{"formula": "Hf2P3Se(001) surface", "sg": "P4/nmm", "xc": "r2SCAN+rVV10", "workfunction [eV]": 4.46}
{"formula": "Sr2ZnN2", "sg": "I4/mmm", "case": "at 20 GPa", "xc": "WC", "cell volume per atom [Å³/atom]": 15.5, "measured": "Sr2ZnN2 (I4/mmm) at ambient pressure: volume = 19.24 Å³/atom (diffraction)"}
{"formula": "YPdZn", "sg": "P-62m", "xc": "r²SCAN", "incompressibility [GPa]": 96}
{"formula": "Ba2AlSbO6", "sg": "Fm-3m", "xc": "DD-r2SCANH with spin-orbit coupling", "offset of the lowest direct gap above the band gap computed with DD-r²SCANH [eV]": 0.00}